First-principles data

## perovskite strontium metagermanate
PBEsol results
volume: 11.0 Å³/atom
experiment: SrGeO3 (C2/c): volume = 15.91 Å³/atom (293 K, diffraction)

## cubic CoAl(110) on a tetragonal MnIr(110) substrate
r²SCAN+rVV10 results
work of separation: 4.86 J/m²
shortest distance across: 2.34 Å
contact potential: 0.114 eV

## LuOs2Si2 (I4/mmm)
r2SCAN results
electrons per atom (filled shells, Si 3p): 2.8
band centre from the Fermi level (filled shells, Si 3p): -4.15 eV

## Pa2NHTe2 (Ibam)
HSE06 results
calculated least direct gap: 0.57 eV

## In2GaBi2 (Ibam)
r²SCAN+rVV10 results
colour CIELAB (L*): 93
colour CIELAB (a*): 0.00
colour CIELAB (b*): 0.00
colour CIELAB (C*): 0.00

## Zn2SnSiP4 (I-4), 600 K
r2SCAN results
median free path (heat carriers): 210 nm
median speed (heat carriers): 3.2 km/s
median lifetime (heat carriers): 73 ps

## HfTi2In (P4/mmm)
r2SCAN results
log moment slope with log volume: 2.11
hydrostatic bulk modulus: 102 GPa

## CrHfTaO6 (P42nm)
r²SCAN+U results
remark: without LO-TO splitting
highest zone-center phonon: 837 cm-1

## C10H9N3O4 (P-1)
r²SCAN+rVV10 results
energy above hull: 316 meV/atom
cohesive energy: 5.00 eV/atom
density: 1.66 g/cm³

## Au3AgIn2 (P3m1)
PET-OMat-S (machine-learned potential) results
volume: 20.3 Å³/atom

## BaFeO2Br (C2/m)
r²SCAN+U results
calculated band gap: 2.52 eV

## InGa2AlN2Sb2 (Pm)
PBEsol results
formation energy: -0.08 eV/atom

## InBr2F (Immm)
r²SCAN+rVV10 results
electrons per atom (filled shells, F 2p): 5.6
band centre from the valence band top (filled shells, F 2p): -3.35 eV

## Y8Ti4Sn3SiO28 (P2/m)
r²SCANh results
formation energy: -3.33 eV/atom

## CrB4 (Immm), -1.6% biaxial strain in the (001) plane
PET-OMAD-S (machine-learned potential) results
lowest optical phonon at the zone centre (negative if imaginary): 464.6 cm⁻¹

## SrAu2In5 (Immm)
r2SCAN results
remark: metallic, and in good metals electrons carry most of the heat
bulk over shear modulus: 2.57
longitudinal sound speed: 3.18 km/s
transverse sound speed: 1.61 km/s
mean sound speed: 1.81 km/s
Debye temperature: 184 K
minimum lattice thermal conductivity: 0.42 W/(m K)

## Heusler MgNi2In (Fm-3m)
r2SCAN results
formation energy: -0.18 eV/atom

## ZrHfS3Se (P3m1)
rVV10 results
calculated smallest direct gap: 1.022 eV

## rock-salt AgCl (Fm-3m), on the r2SCAN structure
RPA results
cohesive energy: 2.56 eV per atom
experiment: cohesive energy = 533.3 kJ/mol (enthalpy of atomisation at 298 K)

## CsNa2NpF6 (R3)
r2SCAN results
site moments (Np): 3.39 μB

## C15 UOs2
r2SCAN results
colour CIELAB (L*): 82
colour CIELAB (a*): 1
colour CIELAB (b*): 2
colour CIELAB (C*): 2

## CaRuSb2Te6 (Pmn21)
r2SCAN results
formation energy: -0.49 eV/atom

## CaInMo2O8 (I-4)
r²SCAN+U and HSE06 results
highest polar longitudinal frequency: 864 cm-1

## film of 1T'-MoTe2(001) on trigonal Se(10-10)
r²SCAN+rVV10 with HSE06 band edges results
remark: this method failed a lab check: a barrier's change between two metals on one substrate
electron barrier: 0.84 eV
hole barrier: 0.73 eV

## Cu3AuIn (Imma)
r2SCAN results
states at Fermi level with spin-orbit coupling: 0.26 per eV per atom

## Ca2MgScS4 (P2/m)
r2SCAN results
field gradient Vzz (Mg): 0.23 ×10²¹ V/m²
field gradient's asymmetry (Mg): 0.65
quadrupole coupling size (Mg): 1.10 MHz
highest NQR line (Mg): 0.308 MHz
field gradient Vzz (Sc): 0.63 ×10²¹ V/m²
field gradient's asymmetry (Sc): 0.54

## MgFeSnF6 (C2)
r²SCAN+U results
calculated least direct gap: 3.34 eV
calculated band gap with spin-orbit coupling: 3.13 eV

## C-terminated ζ-Fe2N-structured W2C(110)–Ru(0001) interface
r²SCAN+rVV10 results
remark: this method failed its lab check
work of separation: 4.13 J/m²
work of adhesion (at most twice the metal's surface energy): 4.13 J/m²
contact angle: 74 degrees

## molybdic anhydride (P63/m), Cl atom occupying an O lattice site (Cl(O)), site multiplicity 6, Wyckoff letter h, frac. coords 0.01 0.28 0.25
r²SCAN with HSE06 band edges results
remark: further charges may be stable
zero phonon line (hole capture at charge 0): 2.80 eV
relaxation energy (hole capture at charge 0): 0.66 eV
mean phonon energy (hole capture at charge 0): 75 meV
lower bound on the Huang Rhys factor (hole capture at charge 0): 8.8
classical barrier to nonradiative capture (hole capture at charge 0): 1.71 eV
emission peak if radiative (hole capture at charge 0): 2.13 eV

## lanthanum dititanate pyrochlore
r2SCAN results
elastic constant (C11): 303 GPa
elastic constant (C12): 132 GPa
elastic constant (C44): 101 GPa

## Ca3WO6 (P21/c), (10-1) surface, ending in O over O, O and Ca
r2SCAN results
outer atoms move out from slab middle (O): -0.27 Å

## BaTe4O9 (C2/c), interstitial Te
HSE06 results
remark: further charges may be stable
transition level above valence band (-2/-4): 3.60 eV
transition level below conduction band (-2/-4): 0.70 eV